Task: estimate the DFT (PBEsol) result for Ti5VAg8 in Cmmm (+2.4% biaxial strain in the (001) plane) (remark: not the ground state).
Answer: calculated electronic band gap 0.0 eV

Q: What does r2SCAN meta-GGA give for Ca2Au6Al3 in R-3c, no. 167?
A: The 5d-projected electron count per Au site in the occupied bands is 9.7, the centroid of the occupied Au 5d PDOS (E_F = 0) is -5.03 eV, the 3p-projected electron count per Al site in the occupied bands is 2.7 and the centroid of the occupied Al 3p PDOS (E_F = 0) is -3.66 eV.

Q: What does r²SCAN+rVV10 give for P63/mmc Er(0001) on Pm-3m LaPd3(111)?
A: The ideal work of separation is 3.13 J m-2, the minimum distance across the interface d_min is 2.78 Å and the Φ(film) − Φ(substrate) is -0.12 eV.

Task: estimate the r2SCAN meta-GGA result for CsSmO2 in P63/mmc.
Answer: mean Cs on-site force constant 61 N/m, mean Sm on-site force constant 194 N/m and mean O on-site force constant 105 N/m

Q: What does WC give for AlBN2 in P-4m2, no. 115 (at 10 gigapascals)?
A: The calculated lowest direct bandgap is 3.007 eV.

Task: estimate the PET-MAD-S 1.6 (machine-learned potential) result for Mg9InGa2 in P4/mmm, no. 123.
Answer: K_0 42 GPa

Q: What does r2SCAN meta-GGA give for LaMg2Zn2Sn2 in R-3m, no. 166?
A: The wavelength of the dip in R(λ) is 620 nm and the reflectance at the dip is 56 %.

Q: What does r2SCAN meta-GGA give for a selenium-for-nitrogen substitution (Se_N) in CuBC4N4 in P-43m, no. 215 (12.5% Se-doped) (remark: doubtful: the cells may differ in a second way, such as a distortion that only some of them made, so their differences needn't come from the stated change)?
A: The calculated widest gap in the density of states around E_F is 0.858 eV and the calculated energy gap between occupied and unoccupied states is 0.826 eV.

Q: What does ensemble Monte Carlo (on r²SCAN's valleys corrected by HSE06, with an input set by hand) give for stannite Cu2ZnGeS4 (bands: hse06, direction: fastest, kelvin: 300, field: 100, length: 50, height: 0.67) (remark: with an input chosen by hand)?
A: The Monte Carlo electron mobility along the field is 830 cm²/Vs.

Task: estimate the r2SCAN meta-GGA result for MnPd14Sb in P4/mmm, no. 123.
Answer: modulus of rigidity (G) 45.0 GPa, Young's modulus (Y) 124 GPa, Poisson ratio (ν) 0.38, crystal density 11.4 g/cm3, hydrostatic bulk modulus 175 GPa and universal anisotropy factor A_U 2.2

Q: What does DFT-LDA give for TaW2Pt in Fm-3m, no. 225 (remark: doubtful: it includes the strain energy of another functional's geometry)?
A: The ΔH_f is 0.2 eV atom⁻¹.

In experiments on ReO2 (Pbcn), the volume is 10.41 Å³/atom (diffraction).
Q: What does r2SCAN meta-GGA give for rutile-type ReO2?
A: The volume per atom is 11 Å^3/atom.

Q: What does r2SCAN meta-GGA give for Y2H2S in P-3m1, no. 164?
A: The density of states at the Fermi level is 0.14 per eV per atom.

Q: What does HSE06 + SOC give for conduction electrons in ordered Mg0.25Hg0.75S in P-43m, no. 215?
A: The Seebeck coefficient at 900 K and a carrier concentration of 1e+18 cm⁻³ is -391 μV K⁻¹, the Seebeck coefficient at 900 K and a carrier concentration of 1e+19 cm⁻³ is -204 μV K⁻¹ and the Seebeck coefficient at 900 K and a carrier concentration of 1e+20 cm⁻³ is -73 μV K⁻¹.

Task: estimate the r2SCAN meta-GGA result for Mn5Si2Al in I4/mmm, no. 139.
Answer: magnetic moment 0.7 μB per atom

Task: estimate the r2SCAN meta-GGA result for Ba2NiRuGa6 in R-3m, no. 166.
Answer: Ba-site V_zz -6.60 ×10²¹ V/m², barium electric field gradient (EFG) asymmetry parameter 0.00, Ba NQCC (absolute value) 37.7 MHz, Ba NQR frequency ν_NQR (highest line) 18.8 MHz, Ni-site V_zz 2.16 ×10²¹ V/m² and nickel electric field gradient (EFG) asymmetry parameter 0.00

Q: What does DFT (PBEsol) give for Al2TaC3 in P-3m1, no. 164?
A: The frequency of the lowest Γ-point optical mode (negative values denote imaginary frequencies) is 69.81 cm⁻¹.

Q: What does HSE06 hybrid DFT give for Al on Ga's site next to a vacancy of Ga in InGaZnO4 in P2/m (an ordered alloy) (remark: Al_Ga–v_Ga can rearrange into a lower defect; v_Ga can rearrange into a lower defect)?
A: The binding energy for Al_Ga^{0} + V_Ga^{3-} ⇌ (Al_Ga–V_Ga)^{3-} (isolated defects minus complex) is 0.05 eV.

Q: What does r2SCAN meta-GGA give for Ti2SiO5 in I41/amd, no. 141?
A: The modulus of rigidity (G) is 65 GPa and the Young's modulus (Y) is 175 GPa.

Task: estimate the r²SCAN+rVV10 result for SrGa2Te2Se2 in Cccm, no. 66 (at T = 600 K).
Answer: cutoff frequency for 50% of the phonon heat transport in 100 nm grains 40 cm⁻¹ and cutoff frequency for 90% of the phonon heat transport in 100 nm grains 111 cm⁻¹

Task: estimate the r²SCAN+U result for FeCl2F in Pnna, no. 52.
Answer: Fe–F nearest-neighbor distance 1.98 Å and Fe–Cl nearest-neighbor distance 2.39 Å

Task: estimate the r2SCAN meta-GGA result for MgZr5Ir6 in Immm, no. 71.
Answer: CIELAB lightness L* 77, CIE a* 2, CIELAB b* (+ yellow, − blue) 6 and C* (CIELAB color) 6

Q: What does HSE06 + SOC give for ordered GeTe0.5S0.5 in P21/m, no. 11?
A: The intrinsic σ/τ along the most conductive axis at 600 K is 0.0049 ×10¹⁸ per Ω m s, the intrinsic σ/τ along the most conductive axis at 900 K is 0.18 ×10¹⁸ per Ω m s, the σ/τ (no doping, second principal direction, T = 600 K) is 0.0015 ×10¹⁸ per Ω m s, the σ/τ (no doping, second principal direction, T = 900 K) is 0.048 ×10¹⁸ per Ω m s, the smallest principal value of intrinsic σ/τ at 600 K is 0.00068 ×10¹⁸ per Ω m s and the smallest principal value of intrinsic σ/τ at 900 K is 0.025 ×10¹⁸ per Ω m s.

Q: What does MACE-MPA-0 (machine-learned potential) give for V3Cr3W2 in R-3m, no. 166?
A: The ΔH_f is 0.0 eV atom⁻¹.